DFT results

Calculations on Pd$_{6}$AgBi [P4/mmm, #123] with DFT (r2SCAN) yield a computed bandgap of 0.0 eV.
With HISS, we obtain for a (100)-oriented surface of LaRhNiP$_{2}$ [P4/nmm, #129] (8.1 Å thick layer) a computed bandgap of 0.0 eV.
Calculations on La$_{6}$TeSe$_{2}$S$_{3}$ [C2/m, #12] with hybrid DFT (HSE06) yield a computed bandgap of 0.0 eV.
Calculations on K$_{2}$PtS$_{2}$ [Immm, #71] (under biaxial strain of +1% in the (010) plane) with M06 yield a computed bandgap of 3.4 eV.
With DFT (PBEsol), we obtain for MgVMo$_{3}$N$_{6}$ [P6$_{3}$22, #182] a computed bandgap of 0.0 eV.
Calculations on MgLi2SiSe4 [I-42m] with HSEsol yield a computed bandgap of 3.2 eV.
Calculations on Tl$_{2}$NpBr$_{2}$Cl$_{4}$ [C2/m, #12] with hybrid DFT (HSE06) yield a computed bandgap of 3.3 eV.
With HLE17, we obtain for CaZrNb$_{2}$O$_{8}$ [I$\bar{4}$m2, #119] (shear strain of +3% between the [110] and [001] directions) a computed bandgap of 3.5 eV.
Calculations on Sc4ZrIn2 [P-1] with DFT (r2SCAN) yield a computed bandgap of 0.0 eV.
With hybrid DFT (HSE06), we obtain for BaSrH$_{3}$Cl [C2/m, #12] a computed bandgap of 2.9 eV.
With DFT (r2SCAN), we obtain for Y$_{2}$ZrInC [P4/mmm, #123] a computed bandgap of 0.0 eV.
Calculations on NaCuTe [P4/nmm] with hybrid DFT (HSE06) yield a computed bandgap of 1.7 eV.
Calculations on PbHfS$_{3}$ [R3c, #161] with B1WC yield a computed bandgap of 2.0 eV.
Calculations on LiHfO(PO$_{4}$) [C2/c, #15] with DFT (r2SCAN) yield a computed bandgap of 5.5 eV.
Calculations on orthorhombic NaScSe2O6 [Pnma] (on the r2SCAN structure) with G₀W₀@r2SCAN yield a computed bandgap of 6.6 eV. Measurements on it find an optical gap of 5.5 eV (298 K, UV-vis diffuse reflectance).
With r2SCAN+D3(BJ), we obtain for HfTi$_{2}$SnS$_{8}$ [P3m1, #156] a computed bandgap of 0.6 eV.